When Pb3Se4 in C2/m is calculated with DFT (r2SCAN), the volume is 30 Å³/atom.
We ran DFT (r2SCAN) on the Ni-In-Sn compound Ni2InSn in Cmcm and found that its volume is 15 Å³/atom.
We ran hybrid DFT (HSE06) on the Ru-Ni compound RuNi7 in Fm-3m and found that its volume is 11 Å³/atom.
When the Mg-Hf-Au compound MgHf2Au3 in P4/mmm (pressure: 5 GPa) is calculated with DFT (r2SCAN), the volume is 18 Å³/atom.
We ran r2SCAN+rVV10 on the copper palladium telluride Cu2Pd3Te4 in P-3m1 and found that its volume is 20 Å³/atom.
We ran DFT (r2SCAN) on Sc5As2 in C2/c (no spin) and found that its volume is 21 Å³/atom.
We ran DFT (r2SCAN) on Mn5Be3Si7 in Fmm2 and found that its volume is 10 Å³/atom.
When the mercury cadmium telluride HgCd7Te8 in F-43m is calculated with r2SCAN+rVV10, the volume is 35 Å³/atom.
When Ga2MnTe3S in P1 is calculated with r2SCAN+rVV10, the volume is 29 Å³/atom.
When the strontium tin sulfide SrSnS2 in Cm is calculated with vdW-DF, the volume is 29 Å³/atom.
When the Cu-In compound Cu2In in Cmcm (pressure: 4 GPa) is calculated with DFT (r2SCAN), the volume is 14 Å³/atom.
When the random-alloy phase of Zr0.111Hf0.889Se2 in P-3m1 is calculated with r2SCAN+rVV10, the volume is 25 Å³/atom.
We ran r2SCAN+rVV10 on the cesium nickel rhodium selenide Cs2NiRh2Se4 in Fmmm and found that its volume is 27 Å³/atom.
When the manganese iron magnesium nitride MnFe2MgN in P4/mmm is calculated with SOGGA, the volume is 11 Å³/atom.
We ran DFT (r2SCAN) on the Sr-Pt-Al compound SrPtAl in Pbcm and found that its volume is 23 Å³/atom.
When the cerium yttrium plutonium sulfide Ce3Y2PuS6 in C2/m is calculated with DFT (r2SCAN), the volume is 23 Å³/atom.
When AgCd in Pm-3m (+2.25% biaxial strain in the (001) plane) is calculated with DFT (r2SCAN), the volume is 19 Å³/atom. In experiments on unstrained AgCd (Pm-3m), the volume is 18.46 Å³/atom (diffraction).
When Sc2Ge2O7 in C2/c is calculated with DFT (LDA), the volume is 12 Å³/atom.
We ran DFT (r2SCAN) on Hf8BC7 in Fm-3m (no spin) and found that its volume is 13 Å³/atom.
When the strontium yttrium sulfide Sr2YS3 in P-3m1 is calculated with r2SCAN+D3(BJ), the volume is 25 Å³/atom.
When the lithium cerium phosphide Li4CeP2 in R-3m is calculated with DFT (r2SCAN), the volume is 17 Å³/atom.
When PbCl4 in I-42m (at 1.5 GPa) is calculated with PET-OMat-S+D3(BJ) (machine-learned potential), the volume is 28 Å³/atom. As measured, PbCl4 (C2/c) at ambient pressure has a volume of 30.40 Å³/atom (150 K, diffraction).
We ran DFT-PBEsol on the Co-Pd-Ni compound Co3PdNi2 in P-6m2 and found that its volume is 11 Å³/atom.
When NaAg2SnCl8 in P2/m is calculated with r2SCAN+rVV10, the volume is 25 Å³/atom.
When the chromium vanadium niobium nitride Cr2VNb2N5 in P1 is calculated with DFT-PBEsol (remark: doubtful), the volume is 9 Å³/atom.
When GaInY2C2O2 in P3m1 ((1,1) superlattice) is calculated with hybrid DFT (HSE06), the volume is 15 Å³/atom.
When Ba2Si3O8 in P21 (ε_biax = +1.5% in the (001) plane) is calculated with PBEsol+D3(BJ), the volume is 15 Å³/atom. Experiment gives unstrained Ba2Si3O8 (P21) a volume of 15.67 Å³/atom (diffraction).
When Ti3InO in Pm-3m is calculated with DFT (r2SCAN), the volume is 15 Å³/atom.
We ran DFT-PBEsol on the Pt-Au-Al compound Pt3AuAl8 in Pm-3m and found that its volume is 17 Å³/atom.
We ran DFT-PBEsol on the magnesium zinc oxide Mg3ZnO4 in Cm and found that its volume is 12 Å³/atom.
We ran DFT-PBEsol on MgCo6GaC2 in Fm-3m (spins ferromagnetic) and found that its volume is 10 Å³/atom.
When SrNiS2 in P4/nmm is calculated with DFT (r2SCAN), the volume is 20 Å³/atom.